First-principles data

Compound & Symmetry & System & Functional & Calculated energy gap [eV] & lab value \\
\hline
antifluorite Rb$_{2}$O & Fm$\bar{3}$m & - & HSE & 2.78 & - \\
PbBi$_{2}$S$_{4}$ & R$\bar{3}$m & - & HSE & 1.53 & - \\
Ca$_{2}$MgCdS$_{4}$ & R$\bar{3}$m & - & HSE & 3.96 & - \\
rock-salt CaS & Fm$\bar{3}$m & under 4 GPa & r²SCAN & 2.65 & CaS (Fm-3m) at ambient pressure: band gap 4.4 eV (indirect) \\
Os$_{9}$Cu & P$\bar{6}$m2 & - & GGA-PBE & 0.00 & - \\
Ba2TeSe & P4/mmm & - & B3PW91 & 2.69 & - \\
Sc5Rh6Si6 & Im-3m & - & r²SCAN & 0.00 & - \\
M'-type YTaO$_{4}$ (010) surface & - & 5.4 Å thick layer & HSE06@PBE & 6.65 & bulk YTaO4 (P2/c): band gap 5.1 eV (powder, absorption edge and luminescence excitation) \\
CaCuP & F$\bar{4}$3m & - & HSE & 1.85 & CaCuP (hexagonal, planar Cu-P sheets, P63/mmc): band gap 0.9 eV (film, optical transmission and reflection) \\
Rb5SbO4F2 & Amm2 & - & HSE & 4.70 & - \\
GeSi3 & P3m1 & - & GGA-PBEsol & 0.28 & - \\
Ca$_{2}$PCl & R$\bar{3}$m & - & DD-r²SCANH & 2.81 & - \\
GdRu$_{2}$ & P6$_{3}$/mmc & - & r²SCAN & 0.00 & - \\
PbSn2GeS4 & R3m & - & HSE & 0.55 & - \\
MgHg2 & I4/mmm & - & r²SCAN & 0.00 & band gap 0 eV (tI6 (MoSi2), a metal, no gap) \\
TiSiC$_{2}$ & R3m & same cell size and shape as GeSiC$_{2}$ & GGA-PBE & 0.00 & - \\
Sr$_{2}$TiN$_{2}$Cl$_{2}$ & I4/mmm & - & RPBE & 0.17 & - \\
KVBr$_{3}$ & Imma & - & r²SCAN+U+rVV10 & 2.78 & - \\
LiScSiO$_{4}$ & Pmn2$_{1}$ & - & r²SCAN & 3.41 & - \\
Li$_{10}$Sc$_{3}$TeBr$_{17}$ & I4/mcm & - & r²SCAN & 2.38 & - \\
GeSn$_{2}$SiO$_{8}$ & Imm2 & - & PBE0@PBE & 3.88 & - \\
Bi$_{2}$HgSe$_{2}$Cl$_{4}$ & Pnnm & - & r²SCAN & 2.51 & - \\
Cs$_{3}$Ta(O$_{2}$)$_{4}$ & I$\bar{4}$2m & - & HSE & 5.44 & - \\
CdTe & - & - & PBE+SOC & 0.47 & band gap 1.45 eV (bulk) \\